Reported measurements

Researchers measured Co2Sc (MgCu2 type, Fd-3m, 24 atoms per cell) and found that its cell volume is 332.5 Å³, or 13.86 Å³ per atom.
Researchers measured HgC4N8H6S2 (P21/c, 42 atoms per cell, 293 K, diffraction) and found that its cell volume is 512.4 Å³, or 12.20 Å³ per atom.
Researchers measured Sr4Fe6O13 (Iba2, 92 atoms per cell, diffraction) and found that its cell volume is 1171 Å³, or 12.73 Å³ per atom.
When Mn2Th (MgZn2 type (C14), P63/mmc, Z = 4) is measured, the cell volume is 231.9 Å³, or 19.33 Å³ per atom.